First-principles data

dolomite (CaMg(CO3)2) was studied in HSEsol, where its static dielectric constant equals 7.3. When CaMg(CO3)2 (R-3) is measured, the static permittivity is 6.8 (dolomite, at GHz frequency).
Ba3Al2S6 [C2/c] (at 600 K) was studied in r2SCAN+rVV10, where its 100 × F_cubic/F_harmonic at classical thermal displacements equals 27, its percentage contribution of four-phonon processes to the scattering of heat-carrying phonons equals 14 and its coherences' conductivity κC as a percentage of total lattice thermal conductivity equals 34.
Within r2SCAN+D4, LiB18N18 [P3m1] (no spin) is found to have a crystallographic density Dx of 2.31 g/cm³ and a DOS(EF) of 0.12 per eV per atom.
Within OFR2, Ti2TaMo3 [Cmmm] (+2% uniaxial strain along [100], other dimensions held) is found to have a density of states within about 0.2 eV of the Fermi energy of 1.515 states/eV per atom, a strain energy of 4.297 meV per atom and a uniaxial stress (tension positive) of 4.855 GPa.
Within GGA-PBEsol, SnGe6S3Te4 [Cm] is found to have an a of 7.198 Å, a lattice parameter b of 27.21 Å and a unit cell dimension c of 4.221 Å.
Within GGA-PBEsol, GaAlN2 [Cm] (+1.5% uniaxial strain along [100]) is found to have a lowest ω_opt(Γ) (< 0 if imaginary) of 151.5 cm^-1, a direction-averaged optical dielectric constant of 5.202 and a direction-averaged n(0) of 2.281. In experiments on Al0.5Ga0.5N (alloy, P63mc), the electronic permittivity is 4.4 (film, in the basal plane, infrared ellipsometry).
Within r²SCAN, HgIn [R-3m] is found to have a wavenumber shift per unit pressure of the highest-lying mode of 7.8 cm-1/GPa, a Grüneisen constant of the highest-frequency vibration of 2.10, a γ_min for phonon modes with ω ≥ 50 cm-1 of 1.2 and an elastic bulk modulus of 33 GPa.
Sr3PdSn3Bi2 [P-62m] was studied in r2SCAN+rVV10, where its main component Vzz of the EFG tensor at Sr equals 0.30 ×10²¹ V/m², its Sr-site field-gradient asymmetry parameter equals 0.78, its unsigned quadrupole coupling constant (QCC) of Sr equals 2.22 MHz, its max. NQR freq. (Sr) equals 0.351 MHz, its main component Vzz of the EFG tensor at Sn equals -15.0 ×10²¹ V/m² and its Sn-site field-gradient asymmetry parameter equals 0.61.